With r2SCAN, we obtain for La2ScAl (P21/m) a cell volume per atom of 28.5 Å3/atom.

Calculations on Kr (krypton) (Pm-3n) (at 6 gigapascals) with r²SCAN+D3(BJ) yield a cell volume per atom of 30.9 Å3/atom.

Calculations on BaNi5Si2 (Immm) with r2SCAN yield a cell volume per atom of 15.0 Å3/atom.

Calculations on SrHf2O5 (Immm) with r2SCAN yield a cell volume per atom of 13.1 Å3/atom.

Calculations on a random substitutional alloy of InGaP (In fraction 0.631) (F-43m) with r²SCAN+rVV10 yield a cell volume per atom of 23.4 Å3/atom.

Calculations on AlB2-type ZrB2 (P6/mmm) (+1% biaxial strain in the (10-10) plane) with MS1 yield a cell volume per atom of 10.4 Å3/atom. When unstrained ZrB2 (P6/mmm) is measured, the volume is 10.18 Å³/atom (diffraction).

Calculations on chalcopyrite CuBSe2 with HSE06 yield a cell volume per atom of 17.0 Å3/atom.

With r2SCAN, we obtain for Nb4Ru (I4/m) a cell volume per atom of 17.0 Å3/atom.

Calculations on C16H17AlBrNS (P-1) with r²SCAN+rVV10 yield a cell volume per atom of 10.3 Å3/atom.

Calculations on rhombohedral elemental antimony with PBEsol yield a cell volume per atom of 30.0 Å3/atom. Measurements on it find a volume of 30.14 Å³/atom (diffraction).

With r²SCAN+rVV10, we obtain for SnO2(N2O4) (P21/c) a cell volume per atom of 13.6 Å3/atom.

With r2SCAN, we obtain for Sc2AsS (R-3m) a cell volume per atom of 19.1 Å3/atom.